Sr3AgNb3O11 (Cmc21) by DFT-r2SCAN -> volume 14.5 Å³ per atom
SnGeAs2 (I-42d, no. 122) by WC -> volume 24.9 Å³ per atom
C20H8N2S4 (P21), at 1.5 GPa by PET-OMAD-S+D3(BJ) (machine-learned potential) -> volume 10.4 Å³ per atom [experiment: C20H8N2S4 (P21) at ambient pressure: volume 12.16 Å³/atom (298 K, diffraction)]
Ag4(SO4)Te (P213, no. 198) by DFT-r2SCAN -> volume 16.7 Å³ per atom
Ba2SrRu3O9 (R-3m, no. 166) by DFT-PBEsol -> volume 13.1 Å³ per atom
Zr2Ta3Si4 (P21/c, no. 14) by HSE12s -> volume 16.4 Å³ per atom
Y8ZrN6 (R-3, no. 148) by DFT-r2SCAN -> volume 17.9 Å³ per atom
Y3InAg2 (P-3m1, no. 164) by DFT-PBEsol -> volume 23.8 Å³ per atom